Calculated properties

With r²SCAN + SOC, we obtain for C₂₂H₃₀MgO₁₀ (space group P1̄, triclinic) a valence-band spin-splitting energy of 0.00 meV, a linear-in-k valence-band spin-splitting parameter of 0.00 eV Å, a conduction-band spin splitting of 0.00 meV and a spin-splitting parameter α of the conduction band of 0.00 eV Å.
With r²SCAN + SOC, we obtain for Ba₃Fe₂RhO₉ (space group P3̄m1, trigonal) a MAE density of 0.038 MJ/m³ and a MAE of 0.016 meV per magnetic atom.
Calculations on a randomly mixed alloy of CdSnₓSi₁₋ₓAs₂ (x = 0.1) (space group I4̄2d, tetragonal) with r²SCAN+rVV10 yield a mean nearest-neighbour Sn–As distance of 2.58 Å and a mean nearest-neighbour Si–As distance of 2.36 Å.
With r²SCAN+rVV10, we obtain for TiNbSe (space group P4/nmm) a bulk elastic modulus of 71 GPa.
Calculations on Ca₇CdSn₁₆O₄₀ (space group Fmm2, orthorhombic) with HSE06 yield a formation energy per atom of -1.93 eV/atom.
Calculations on the point defect Ruᵢ in cubic ceria with r²SCAN with HSE06 band edges (remark: further charges may be stable) yield a zero-phonon line for hole capture in charge state +3 of 2.03 eV, a lattice relaxation energy for hole capture by the +3 charge state of 1.12 eV, a mean phonon energy E_ph for capture of a hole by the +3 charge state of 39 meV, a lower bound on the Huang–Rhys factor S for hole capture in charge state +3 of 28.9, a classical NMP hole-capture barrier (initial charge state +3) of 0.19 eV and a PL band maximum ħω_max for radiative capture of a VBM hole in charge state +3 of 0.91 eV.
With WC, we obtain for L10 CoPt a V/N of 13.0 Å^3/atom. Experimentally, it has a volume of 13.34 Å³/atom (diffraction).
Calculations on Sc₃SnB (space group Pm3̄m, cubic) with PBEsol + SOC yield a superconducting T_c for a Coulomb pseudopotential of 0.10 of 0.00 K and a superconducting T_c for a Coulomb pseudopotential of 0.16 of 0.00 K.
With r²SCAN+rVV10, we obtain for Cu(100)/TlI(010) (remark: this method failed a lab check: work of separation) a W_sep of 0.810 J m-2.
With r2SCAN, we obtain for ZnInF₃ (space group Pm3̄m, cubic) a n(F 2p) per atom summed over filled states of 5.7 and an occupied F 2p band centre relative to the VBM of -4.57 eV.
Calculations on RbSH (rubidium hydrosulfide) (space group P2₁/m, monoclinic) with HSE06 yield a calculated minimum vertical gap between the valence and conduction bands of 4.32 eV and a calculated band gap with SOC of 4.30 eV.
Calculations on CaRh₆SiAs₃ (space group P6̄m2, hexagonal) with r2SCAN yield a n(As 4p) per atom summed over filled states of 3.5 and a DOS-weighted average of E − E_F over occupied As 4p states of -4.75 eV.
With PET-OMat-S (machine-learned potential), we obtain for SnGe (space group P-6m2) (+0.75% uniaxial strain along [0001]) a V/N of 30.2 Å^3/atom.
With r2SCAN, we obtain for ZrNiRh₂ (space group P4/mmm, tetragonal) a CIELAB lightness of 79, a CIELAB a* (+ red, − green) of -4, a b* value of -5 and a chroma (C*_ab) of 7.
With HSE06, we obtain for SrGaO(BO3) (space group Ccc2) a κ_L along a at 300 K (HSE06, BTE) of 1.53 W/(m K), a b-axis lattice thermal conductivity at 300 K (HSE06, phonon BTE) of 1.16 W/(m K), a HSE06 lattice thermal conductivity κ_lat in the c direction at 300 K from the phonon Boltzmann equation of 2.28 W/(m K), a cutoff MFP giving half of the total lattice thermal conductivity at 300 K by the BTE with the HSE06 hybrid functional of 10.1 nm, a mean lattice contribution to the thermal conductivity at 300 K with all elements monoisotopic (Boltzmann equation, HSE06) of 1.67 W/(m K) and a fractional four-phonon scattering rate Γ_4/Γ_tot of heat-carrying phonons at 300 K from the HSE06 Boltzmann transport equation (BTE) of 26.2 %.
Calculations on Ba₄AgZr₃O₁₂ (space group Im3̄m, cubic) with r2SCAN yield a λ_dip (reflectance) of 530 nm and a reflectivity at the dip wavelength of 6 %.
With r2SCAN, we obtain for Sr₂YS₃ (space group P3̄m1, trigonal) a mean atoms-in-molecules (AIM) basin volume for Sr of 18.5 Å3, a mean atoms-in-molecules (AIM) basin volume for Y of 16.0 Å3 and a mean atoms-in-molecules (AIM) basin volume for S of 32.1 Å3.
With r²SCAN+U, we obtain for Mn₂ZrNbO₈ (space group Cmmm, orthorhombic) a second-order elastic constant C44 of 113 GPa, a second-order elastic constant C55 of 66.7 GPa and a second-order elastic constant C66 of 42.2 GPa.
Calculations on the (110) face of ScCu₂Al (space group Fm3̄m, cubic) with r2SCAN yield a WF of 3.83 eV.
With r²SCAN+rVV10, we obtain for glassy Si₀.₅₈Al₀.₃₃Sr₀.₀₉OxNy (N/(N+O) = 0.27) (remark: a learned potential made the glass; this method failed its lab check; its conductivities tend to be low) an Allen-Feldman thermal conductivity at 300 K of 1.03 W/(m K) and a thermal diffusivity D at T = 300 K of 0.507 mm²/s.
With LDA, we obtain for ZrIr₈ (space group I4/mmm, tetragonal) a mean density of states in a window of roughly ±0.2 eV centred on E_F of 1.124 states/eV per atom.
Calculations on TiVGe (space group I4/mmm, tetragonal) with MACE-MPA-0 (machine-learned potential) yield a bulk elastic modulus of 151 GPa.
Calculations on Lu₁₅ScO₂₄ (space group C2, monoclinic) with r2SCAN (remark: signs depend on the cell's orientation) yield a piezo coefficient d14 of -0.3 pC/N, a piezo coefficient d16 of 0.0 pC/N, a piezo coefficient d21 of 0.0 pC/N, a piezo coefficient d22 of -0.1 pC/N, a piezo coefficient d23 of -0.2 pC/N and a piezo coefficient d25 of 0.0 pC/N.
With r2SCAN, we obtain for TbNi₃CuB (space group P6/mmm, hexagonal) a modulus of rigidity of 74 GPa and a Young's modulus of elasticity of 193 GPa.
With r2SCAN, we obtain for La₂Cu₄AgAl₃ (space group P4̄m2, tetragonal) a ρλ along the worst axis of 21.6 ×10⁻¹⁶ Ω m².
Calculations on Ni on Ga's site in AgCd2GaS4 (space group I-42m) with r²SCAN with HSE06 band edges (remark: further charges may be stable) yield a (0/−1) acceptor level above the valence band of 1.13 eV and a (0/−1) acceptor level below the conduction band of 0.97 eV.
With r2SCAN, we obtain for Li₂Cu₃Zn (space group R3̄m, rhombohedral) a bulk elastic modulus of 79 GPa.
Calculations on Ta₂NbWSi₈ (space group P2/m, monoclinic) with HSE06 yield a mean density of states in a window of roughly ±0.4 eV centred on E_F of 0.192 states/eV per atom.
With r²SCAN+rVV10, we obtain for NaH₂I₃ (space group Cmc2₁, orthorhombic) a magnitude of the H quadrupole coupling constant of 0.094 MHz and a position of the highest-frequency peak in the hydrogen NQR spectrum of 0.071 MHz.
With r2SCAN, we obtain for YPdSb₂ (space group P4/nmm, tetragonal) a mean atoms-in-molecules (AIM) basin volume for Y of 16.2 Å3, a mean atoms-in-molecules (AIM) basin volume for Pd of 19.7 Å3 and a mean atoms-in-molecules (AIM) basin volume for Sb of 29.1 Å3.
With r²SCAN+rVV10, we obtain for C₁₃H₁₆ClN₃O₂S (space group P1̄, triclinic) an energy above the convex hull of 197 meV atom⁻¹, a cohesive energy per atom of 4.72 eV/atom and a theoretical density of 1.51 g cm⁻³.
Calculations on Ca₂MnPd₇P₃ (space group I4̄m2, tetragonal) with r2SCAN yield a mean atoms-in-molecules (AIM) basin volume for Ca of 12.8 Å3, a mean atoms-in-molecules (AIM) basin volume for Mn of 11.6 Å3, a mean atoms-in-molecules (AIM) basin volume for Pd of 18.6 Å3 and a mean atoms-in-molecules (AIM) basin volume for P of 17.2 Å3.